First-principles data

## non-crystalline Fe79Co8B13
DFT-r2SCAN results
remark: a learned potential made the glass
density: 7.523 g/cm³
mean coordination: 12.365
mean bond length: 2.511 Å
formation energy: 0.064 eV/atom

## Sc3Ta2WC6 (space group C2/m)
DFT-r2SCAN results
shear modulus: 197 GPa
Young's modulus: 470 GPa
Poisson ratio: 0.19
density: 9.08 g/cm³
hydrostatic bulk modulus: 254 GPa
universal anisotropy index: 0.04

## Cd4S6SeZn3 (space group R3m), -1% biaxial strain in the (0001) plane
SevenNet-l3i5 (machine-learned potential) results
volume: 23.7 Å³ per atom

## magnesium indium tin sulfide MgIn4SnS8 (space group R3m)
DFT-r2SCAN results
field gradient Vzz (Mg): -0.03 ×10²¹ V/m²
field gradient Vzz (Sn): -1.87 ×10²¹ V/m²
field gradient's asymmetry (Sn): 0.00

## CuPS4 (space group C2/c)
r2SCAN and r2SCAN+rVV10 results
electronic permittivity: 6.42
ionic permittivity: 1.71
refractive index: 2.53
birefringence: 1.065
reflectance below the gap: 0.188
electronic polarisability: 22.2 Å³ per formula unit

## Mg4SSe2Te (space group P-4m2), substitutional fluorine on the tellurium site, in the growth that favours it most
r2SCAN+rVV10 with HSE06 band edges results
formation energy with Fermi level at valence band top (charge +1): -0.46 eV
formation energy with Fermi level at valence band top (charge 0): 1.27 eV
formation energy with Fermi level at valence band top (charge -1): 3.63 eV

## Ga2Ge2STe (space group P2/m)
r2SCAN+rVV10 results
energy of formation: -0.39 eV per atom

## C14H12CdN6O2S2 (space group P21/c)
r2SCAN+rVV10 results
nearest neighbours (N–H): 1.01 Å
nearest neighbours (C–H): 1.08 Å
nearest neighbours (C–N): 1.17 Å
nearest neighbours (C–O): 1.24 Å
nearest neighbours (C–C): 1.38 Å
nearest neighbours (C–S): 1.63 Å

## non-crystalline Ta68B32
DFT-r2SCAN results
remark: a learned potential made the glass
density: 14.5 g/cm³

## Sr2Pt3AgSb4 (space group P-4m2)
DFT-r2SCAN results
field gradient Vzz (Sr): 1.23 ×10²¹ V/m²
field gradient's asymmetry (Sr): 0.93
quadrupole coupling size (Sr): 9.10 MHz
highest NQR line (Sr): 1.40 MHz
field gradient Vzz (Ag): -2.11 ×10²¹ V/m²
field gradient's asymmetry (Ag): 0.00

## AlGa3P2Sb2 (space group Cmm2), +4.5% uniaxial strain along [001]
SevenNet-0 (machine-learned potential) results
lowest optical phonon at the zone centre (negative if imaginary): 60.99 cm⁻¹

## zinc zirconium niobium oxide ZnZrNb2O8 (space group P2), zirconium-on-zinc antisite defect
DFT-HSE06 results
remark: further charges may be stable
transition level above valence band (+2/+1): 4.02 eV
transition level below conduction band (+2/+1): 0.84 eV

## H6K2O6Pb (space group R-3), hole carriers
r2SCAN+SOC results
Seebeck coefficient at 900 K (doping 1e+18 per cm³): 858 μV/K
Seebeck coefficient at 900 K (doping 1e+19 per cm³): 660 μV/K
Seebeck coefficient at 900 K (doping 1e+20 per cm³): 461 μV/K
Seebeck coefficient at 900 K (doping 1e+21 per cm³): 262 μV/K

## BrCl5Fr2Mn2 (space group Amm2), +1.6% uniaxial strain along [100]
DFT-HSE06 results
remark: not the ground state
net moment: 1.00 μB per atom

## inverse weberite ZnFeF5·2H2O
r2SCAN+U results
field gradient Vzz (Zn): -4.21 ×10²¹ V/m²
field gradient's asymmetry (Zn): 0.29
quadrupole coupling size (Zn): 12.4 MHz
highest NQR line (Zn): 3.67 MHz
field gradient Vzz (Fe): 2.57 ×10²¹ V/m²
field gradient's asymmetry (Fe): 0.19

## quartz-type BO4P (space group P3121)
DFT-r2SCAN results
strongest Raman line: 563 cm-1
strongest Raman line percent of area: 25
strongest Raman line efficiency: 29 ×10⁻⁹ per cm per sr
total Raman efficiency: 120 ×10⁻⁹ per cm per sr
mean electronic permittivity: 2.69
measured: BO4P (tetragonal I-4): electronic permittivity 2.7 (single crystal, in the basal plane, 300 K, FTIR reflectivity)